Computed values

Crystal; Symmetry; System; Functional; Remark; Electronic heat capacity coefficient γ [mJ/(mol K²)]; experiment
Ti₂In₂N; R-3m; -; PBEsol+DMFT; -; 8.585; -
Ti₆Ga₂C; Fm-3m; -; PBEsol+DMFT; -; 71.064; -
FeN₂ (iron dinitride); Pnnm; -; PBEsol+DMFT; -; 19.587; -
Ta2PdSi2; Immm; -; PBEsol+DMFT; -; 3.265; -
Ti₂Ag₃; I4/mmm; -; PBEsol+DMFT; -; 27.710; -
MoRh2Zn; I4/mmm; -; PBEsol+DMFT; -; 7.420; -
GdCo2B2; I4/mmm; -; PBEsol+DMFT; -; 4.200; -
Fe₂PdAl₂B₂; Cmmm; ε_biax = -2.4% in the (001) plane, all other strains zero; PBEsol+DMFT; -; 31.731; -
WTiSiC3; P3m1; -; PBEsol+DMFT; -; 6.798; -
BaCaMo4O8; Amm2; +2.4% uniaxial strain along [001]; PBEsol+DMFT; -; 14.60; -
Ni2GeSe4; Fd-3m; -; PBEsol+DMFT; -; 17.360; -
Fe3SnGe; -; (10-11) film, about 8 Å thick (on the ordered crystal's own axes), with Os for the outermost Fe; PBEsol+DMFT; -; 93.00; -
Sc₂TiPtN; P4/mmm; -; PBEsol+DMFT; -; 10.850; -
B2 ruthenium aluminide (RuAl); -; -; PBEsol+DMFT; -; 4.562; -
TiCo4Al3; I4/mmm; at 6 GPa; PBEsol+DMFT; -; 24.480; -
Y2Rh2In; Immm; -; PBEsol+DMFT; -; 7.705; -
SrRu₂O₆; P-31m; -; PBEsol+DMFT; -; 9.765; -
Sc₄Ru₃In; P4/mmm; -; PBEsol+DMFT; -; 10.880; -
hexagonal Ni₃In; -; [0001] axis strained uniaxially by -2.4%; PBEsol+DMFT; -; 28.008; Ni3In (P63/mmc): Sommerfeld coefficient 51.6 mJ/(mol K²) (with the phonons' share taken from Ni₃Sn, at a low temperature, from the heat capacity, on a sintered polycrystal)
LaMoO₄; C2/c; -; PBEsol+DMFT; -; 30.816; -
ScCo₂Mg; Cmcm; -; PBEsol+DMFT; -; 7.860; -
Ti₄PtZn; Cmmm; -; PBEsol+DMFT; -; 12.972; -
MgNi₂In; P6₃/mmc; -; PBEsol+DMFT; -; 9.604; -
ZrHfCrC; P-6m2; in the unit cell of ZrWCrC; PBEsol+DMFT; -; 11.232; -
RbCuCl3; I4/mcm; (100) surface, 3.5 Å film; PBEsol+DMFT; doubtful: the k-mesh, or the interpolation on it, may be too coarse; 4.870; -
IrNi₆Cu; Fmmm; -; PBEsol+DMFT; -; 65.792; -
Nb₃WMo₈(001) surface; Immm; film 4.7 angstroms in thickness; PBEsol+DMFT; -; 78.50; -
WVO₄; I4₁md; -; PBEsol+DMFT; -; 9.996; -
MnWB; P4/mbm; in the unit cell of MoWB; PBEsol+DMFT; -; 23.046; -
TiOsFeAl; F-43m; -; PBEsol+DMFT; -; 14.448; -
NbMo3Se7Te; P3m1; -; PBEsol+DMFT; -; 8.09; -
TiW₃; P2/m; -; PBEsol+DMFT; -; 10.004; -